Calculated properties

Rb3CsC4N4 [Fmm2]; MACE-MPA-0 (machine-learned potential); volume per atom 27.5 Å3/atom
AsP [P-3m1], at p = 4 GPa; r2SCAN+D4; volume per atom 19.8 Å3/atom
AuCoCaSi2 [I-4m2]; HSEsol (remark: doubtful); volume per atom 17.0 Å3/atom
GeTeO5 [C2/c]; HSEsol; volume per atom 12.9 Å3/atom
Ag2La2GeSi [P-6m2]; r2SCAN; volume per atom 23.9 Å3/atom
Al12Pt7Sc2 [P-6]; r2SCAN; volume per atom 16.3 Å3/atom
WAg4O5 [I4/m]; SG4; volume per atom 13.4 Å3/atom
9R-barium ruthenate; PBE; volume per atom 14.1 Å3/atom [lab value: volume 13.78 Å³/atom (diffraction)]
In4AuNi2 [R-3m]; AM05; volume per atom 19.3 Å3/atom
monoclinic tungsten dioxide [P2_1/c]; r2SCAN+U; volume per atom 11.3 Å3/atom [lab value: volume 11.09 Å³/atom (diffraction)]
C15Bi2O15W3 [P-1], at p = 1 GPa; vdW-DF3-opt2 (remark: doubtful: the cell isn't fully relaxed); volume per atom 15.7 Å3/atom [lab value: C15Bi2O15W3 (P-1) at ambient pressure: volume 17.61 Å³/atom (diffraction)]
Nb6CrRh [I4/mmm]; r2SCAN; volume per atom 16.7 Å3/atom
Hf2Ni6Ge [P-3m1]; r2SCAN; volume per atom 13.1 Å3/atom
UAcCe2O8 [Pmmm]; r2SCAN+U; volume per atom 14.1 Å3/atom
Ca4N2Se [Cmcm], at p = 10 GPa; HSE06; volume per atom 17.6 Å3/atom
Al9Mo2Nb [Fmmm]; HISS; volume per atom 15.0 Å3/atom